Simulation summary

crystal & space group & case & functional & remark & result & lab value \\
\hline
LaWRu$_{4}$Ge$_{3}$ & I4mm & - & r2SCAN & - & average volume per atom 16.7 Å3/atom & - \\
YCuSi & P-6m2 & - & r2SCAN & - & average volume per atom 18.8 Å3/atom & YCuSi (P63/mmc): volume = 18.49 Å³/atom (diffraction) \\
TiMnAl$_{2}$ & P4/mmm & - & r2SCAN & - & ρ 4.36 g/cm³; formation energy ΔE$_{cp}$ relative to the most competing phases 18 meV atom⁻¹; cohesive energy E$_{c}$ 4.15 eV/atom; electronic DOS g(E$_{F}$) 0.66 per eV per atom & - \\
YRh$_{2}$Ge$_{2}$ & I4/mmm & - & PBEsol, Reuss's bound at 300 K & - & PBEsol Reuss bulk modulus K$_{R}$ at 300 K 142 GPa & - \\
Ba$_{4}$Nb$_{2}$O$_{9}$ & Imm2 & - & r2SCAN & - & calculated minimum vertical gap between the valence and conduction bands 3.68 eV & - \\
Be$_{2}$TeS & P-4m2 & - & rSCAN & - & mixing enthalpy with respect to F-43m BeTe and F-43m BeS 109.0 meV atom⁻¹ & - \\
CsBr2Cl & Pmc21 & - & r2SCAN+rVV10 & - & average volume per atom 36.5 Å3/atom & - \\
VTcCl$_{6}$ & R3 & - & r2SCAN+U & - & largest atomic magnetic moment 2.35 Bohr magnetons; magnetization 0.00 T; energy advantage of parallel spin alignment over the best alternative arrangement -52 meV per magnetic atom & - \\
Li$_{2}$IrPt & P-6m2 & - & r2SCAN & - & net transport spin polarization along the majority-spin direction 0.0 % & - \\
Cs$_{2}$CdPdF$_{6}$ & Fm-3m & - & r2SCAN+rVV10 & - & ρ 5.81 g/cm³; cohesive energy E$_{c}$ 3.73 eV/atom & - \\
Tb$_{2}$Cl$_{5}$F & Pm & - & vdW-DF-cx & - & ΔH$_{f}$ -2.75 eV/atom & - \\
TlHg2AsBr2 & I-42d & - & HSE06 & - & calculated minimum vertical gap between the valence and conduction bands 1.83 eV & - \\
GdRu$_{3}$B$_{2}$ & P6/mmm & - & PBE & - & average volume per atom 13.3 Å3/atom & volume = 13.17 Å³/atom (diffraction) \\
Li2GaAlO4 & P2/m & - & PBE & - & ρ 4.15 g/cm³; formation energy ΔE$_{cp}$ relative to the most competing phases 55 meV atom⁻¹; cohesive energy E$_{c}$ 5.03 eV/atom & - \\
KOH·2H$_{2}$O & P4mm & - & r2SCAN & - & average volume per atom 9.0 Å3/atom & - \\
h-MnScO$_{3}$ & - & - & r2SCAN & - & ΔH$_{f}$ -2.99 eV/atom & - \\
sudburyite (PdSb) & P63/mmc & - & r2SCAN & - & bulk modulus 115 GPa & - \\
Sr$_{2}$La$_{6}$O$_{11}$ & C2/m & - & r2SCAN & - & average volume per atom 17.6 Å3/atom & - \\
calcium cyanamide (CaCN$_{2}$) & R-3m & - & r2SCAN & without LO-TO splitting & highest phonon wavenumber at q = 0 (without LO–TO splitting) 2102 cm⁻¹ & highest zone-centre phonon = 2031 cm⁻¹ (powder, IR absorption) \\
perovskite SmRhO$_{3}$ & - & - & HSE06 & 4f levels left out & calculated minimum vertical gap between the valence and conduction bands 2.40 eV & - \\
vanadium sesquioxide (V$_{2}$O$_{3}$) & C2/c & - & r2SCAN+U+rVV10 & - & ρ 4.94 g/cm³ & V2O3 (rhombohedral, R-3c): density = 5.01 g/cm³ (X-ray density) \\
lead(IV) sulfide (PbS$_{2}$) & I4/mcm & - & r2SCAN & - & average volume per atom 23.8 Å3/atom & - \\
NbTaC$_{2}$ & P4/mmm & at the lattice parameters of HfTaC$_{2}$ & MACE-MPA-0 (machine-learned potential) & - & frequency of the lowest Γ-point optical mode (negative values denote imaginary frequencies) 124.3 cm⁻¹ & - \\
Tl$_{2}$HfSe$_{3}$ & P2$_{1}$/m & - & r2SCAN+rVV10 & - & ρ 8.22 g/cm³; formation energy ΔE$_{cp}$ relative to the most competing phases -10 meV atom⁻¹; cohesive energy E$_{c}$ 4.28 eV/atom & - \\